DFT (r2SCAN) run on Zn₃Ag₂Ni in Cmmm finished: E_hull = 59 meV/atom, energy of cohesion = 2.54 eV per atom, electronic density of states at the Fermi level N(E_F) = 0.34 per eV per atom, unenhanced Sommerfeld coefficient γ = 4.80 mJ/(mol K²), ρ = 9.16 g/cc
DFT (r2SCAN) run on AlCu₃Ti₂ in P6₃/mmc finished: E_hull = 0.0 meV/atom, energy of cohesion = 4.38 eV per atom, electronic density of states at the Fermi level N(E_F) = 0.56 per eV per atom, unenhanced Sommerfeld coefficient γ = 7.98 mJ/(mol K²), ρ = 6.24 g/cc
r2SCAN+rVV10 run on r-BS finished: average atomic volume at 300 K = 13.88 Å³/atom, density ρ at T = 300 K = 2.57 g/cc, B_static = 33 GPa, bulk modulus (0 K) = 31 GPa, bulk modulus (300 K) = 30 GPa, isobaric heat capacity at 300 K = 31.8 J/(mol K) [experiment: bulk modulus 42.2 GPa (rhombohedral r-BS, powder, 300 K, synchrotron X-ray diffraction in diamond anvil cell)]
DFT (r2SCAN) run on amorphous Zr76Ni24 (remark: a learned potential made the glass) finished: phonon entropy S_ph (T = 300 K) = 4.67 k_B per atom, zero-point energy = 25.0 meV/atom
PBEsol+DMFT run on B2 HfCo in Pm3̄m, lattice parameters set to CoIn values finished: Sommerfeld coefficient γ = 7.654 mJ/(mol K²)
PBEsol+DMFT run on Ni₂RuV₂Si₄ in P3m1 finished: Sommerfeld coefficient γ = 34.839 mJ/(mol K²)
DFT (r2SCAN) run on AuMgYb in Pnma finished: E_hull = 0.0 meV/atom, energy of cohesion = 3.12 eV per atom, electronic density of states at the Fermi level N(E_F) = 0.74 per eV per atom, unenhanced Sommerfeld coefficient γ = 5.25 mJ/(mol K²), ρ = 9.60 g/cc, ΔE_f with SOC = -0.762 eV per atom
DFT (r2SCAN) run on GaAuY₂ in P2₁/m finished: E_hull = 31 meV/atom, energy of cohesion = 4.46 eV per atom, electronic density of states at the Fermi level N(E_F) = 0.37 per eV per atom, unenhanced Sommerfeld coefficient γ = 3.52 mJ/(mol K²), ρ = 7.71 g/cc, ΔE_f with SOC = -0.852 eV per atom
DFT (r2SCAN) run on VRhSi in Pnma finished: E_hull = 0.0 meV/atom, energy of cohesion = 5.69 eV per atom, electronic density of states at the Fermi level N(E_F) = 0.72 per eV per atom, unenhanced Sommerfeld coefficient γ = 5.07 mJ/(mol K²), ρ = 7.32 g/cc
DFT (r2SCAN) run on Pt₄Ni₃Mo in I4/mmm finished: E_hull = 55 meV/atom, energy of cohesion = 5.45 eV per atom, electronic density of states at the Fermi level N(E_F) = 1.15 per eV per atom, unenhanced Sommerfeld coefficient γ = 21.60 mJ/(mol K²), ρ = 16.05 g/cc, ΔE_f with SOC = -0.159 eV per atom
DFT (r2SCAN) run on Ag₂Pd₅Fe in I4/mmm finished: E_hull = 13 meV/atom, energy of cohesion = 3.97 eV per atom, electronic density of states at the Fermi level N(E_F) = 0.54 per eV per atom, unenhanced Sommerfeld coefficient γ = 10.16 mJ/(mol K²), ρ = 10.96 g/cc
DFT (r2SCAN) run on Al₃RuSc₃Si₂ in P6̄2m finished: E_hull = 0.0 meV/atom, energy of cohesion = 5.09 eV per atom, electronic density of states at the Fermi level N(E_F) = 0.22 per eV per atom, unenhanced Sommerfeld coefficient γ = 4.68 mJ/(mol K²), ρ = 4.04 g/cc